Simulation summary

We ran PBEsol+DMFT on YRuO$_{3}$ (Pnma) (biaxial ε$_{∥}$ = +0.8%, (010) plane) and found that its largest paramagnetic-state d-shell local moment at long times is 0.790 μ_B, its max. instantaneous d moment is 1.417 μ_B and its QP mass enhancement is 3.115. When BaRhPtSn$_{2}$ (P4/nmm) is calculated with r2SCAN, the principal component of the electric field gradient at the barium site is 1.37 ×10²¹ V/m², the barium electric field gradient (EFG) asymmetry parameter is 0.00, the abs(C$_{Q}$) for Ba is 7.81 MHz, the max. NQR freq. (Ba) is 3.91 MHz and the rhodium electric field gradient (EFG) asymmetry parameter is 0.00. When hole carriers in BiInF$_{6}$ (R$\bar{3}$) is calculated with HSE06 + SOC, the Seebeck coefficient at 900 K and a carrier concentration of 1e+18 cm⁻³ is 789 uV/K, the Seebeck coefficient at 900 K and a carrier concentration of 1e+19 cm⁻³ is 591 uV/K, the Seebeck coefficient at 900 K and a carrier concentration of 1e+20 cm⁻³ is 392 uV/K and the Seebeck coefficient at 900 K and a carrier concentration of 1e+21 cm⁻³ is 193 uV/K. When YScAg (I4mm) is calculated with r2SCAN, the optical absorption per unit volume of a small spherical particle in water between 400 and 700 nm is 24 μm²/μm³ and the optical absorption per unit volume of a small spherical particle in water between 700 and 1350 nm is 7.7 μm²/μm³. We ran r2SCAN on spinel Sn3N4 (Fd-3m) and found that its Pugh's ductility index (B/G) is 1.75, its v$_{l}$ is 6.67 km/s, its shear sound velocity is 3.80 km/s, its average speed of sound is 4.23 km/s, its Debye temperature is 533 K and its minimal lattice thermal conductivity (k$_{min}$) is 1.4 W/mK. We ran r2SCAN+U on AgCr(PO$_{4}$)$_{2}$ (P$\bar{1}$) and found that its mean force-constant self-term for Ag is 142 N/m, its mean force-constant self-term for Cr is 428 N/m, its mean force-constant self-term for P is 852 N/m and its mean force-constant self-term for O is 326 N/m. We ran r2SCAN on an IrGa/Si(110) Schottky junction and found that its interfacial energy γ is -0.20 J/m². We ran r2SCAN on MnCoGa2 (I4/mmm) and found that its elastic tensor component C$_{11}$ is 224 GPa, its elastic tensor component C$_{12}$ is 86.6 GPa, its elastic tensor component C$_{13}$ is 95.7 GPa, its elastic tensor component C$_{33}$ is 169 GPa, its elastic tensor component C$_{44}$ is 84.5 GPa and its elastic tensor component C$_{66}$ is 90.8 GPa. When YZnSbO (P4/nmm) (at 600 K) is calculated with r2SCAN, the median velocity of phonons carrying heat along the best-conducting direction is 1.9 km/s and the median heat-carrier lifetime in the most thermally conductive direction is 0.92 ps. We ran r2SCAN on Mn substituting for Cr in RbMgCrF6 (P312) (1 in 6) and found that its net spin magnetisation per cell is 19 μ_B and its maximum local spin moment is 3.421 μ_B. When Tl$_{4}$PbSe$_{3}$ (I4/mcm) is calculated with HSE06, the calculated smallest direct band-gap energy E$_{g}$,dir is 0.07 eV and the calculated SOC-corrected band gap is 0.00 eV. As measured, Tl4PbSe3 (tetragonal, P4/ncc) has a band gap of 0.34 eV (single crystal, ellipsometry / UV-vis diffuse reflectance). When Na3TcN3 (P21/c) is calculated with r2SCAN, the average QTAIM atomic volume of Na is 9.2 Å³, the average QTAIM atomic volume of Tc is 14.1 Å³ and the average QTAIM atomic volume of N is 20.7 Å³. We ran r2SCAN on Tl2HgS2 (P-1) and found that its theoretical density is 7.67 g/cc, its ΔE vs. competing phases is 26 meV per atom and its cohesive energy is 2.44 eV atom⁻¹. We ran PET-OMAD-S (machine-learned potential) on brookite TiO$_{2}$ (Pbca) and found that its volume is 10.6 A^3/atom. Measurements on it find a volume of 10.72 Å³/atom (diffraction). We ran r2SCAN on La$_{2}$Pd$_{4}$AsP$_{3}$ (P$\bar{4}$m2) and found that its Im ε$_{inter}$ at ħω = 3 eV is 12 and its Im ε$_{inter}$ at ħω = 5 eV is 7.0. We ran r2SCAN with HSE06 band edges on $\mathrm{Va_{As}}$ in BeZnSi$_{2}$As$_{4}$ (I$\bar{4}$) (growth conditions giving the lowest defect formation energy) and found that its formation energy at the VBM for charge state +1 is 2.06 eV, its formation energy at the VBM for charge state 0 is 2.63 eV and its formation energy at the VBM for charge state -1 is 3.35 eV. When YNiCuIn (F$\bar{4}$3m) is calculated with r2SCAN, the ħω_p is 4.83 eV, the v$_{F}$,rms is 4.95 ×10⁵ m/s and the ρ·λ is 10.9 ×10⁻¹⁶ Ω m². When Mg$_{4}$Te$_{3}$S (P3m1) is calculated with r2SCAN, the ε$_{∞}$ is 4.75. We ran r2SCAN+D3(BJ) on Zn3ScAlS6 (No. 160) and found that its wavenumber of the lowest-lying optical phonon at the Brillouin zone centre (negative if imaginary) is 39.54 cm^-1. When $\mathrm{O_{As}}$ in ZrCuSiAs-type LaZnAsO (growth conditions giving the lowest defect formation energy) is calculated with r2SCAN with HSE06 band edges, the midgap formation energy is 1.67 eV. We ran r2SCAN+rVV10 on a β-Mo$_{2}$N(101)/rhombohedral YOF(0001) junction and found that its minimum atom–atom distance between film and substrate is 2.18 Å and its interface dipole is 1.23 eV. We ran r2SCAN + SOC on electron carriers in BiInSeS$_{2}$ (P2$_{1}$/m) (remark: The undoped crystal's own electrons and holes change the coefficient by 10 μV/K or more up to 10¹⁸ per cm³ at 900 K, and the second set's often at heavier doping and lower temperature too. Those values hang on the gap, and on giving electrons and holes the same relaxation time. r2SCAN usually makes a gap too narrow. HSE06 gives these bands a gap of 1.35 eV) and found that its maximum S²σ/τ at 300 K is 4.1 ×10¹⁰ W/(m K² s), its maximum S²σ/τ at 600 K is 11 ×10¹⁰ W/(m K² s) and its maximum S²σ/τ at 900 K is 15 ×10¹⁰ W/(m K² s). We ran r2SCAN on MgSeO$_{4}$ (Cmce) and found that its electron effective mass along the c axis is 0.37 m_0, its electron effective mass along b is 0.53 m_0 and its electron m* (∥ a) is 0.55 m_0. We ran r2SCAN+D3(BJ)-ATM on Rh$_{5}$AgIn$_{4}$(101) surface (P4/mmm) (9.4 Å thick) and found that its work function Φ is 3.93 eV.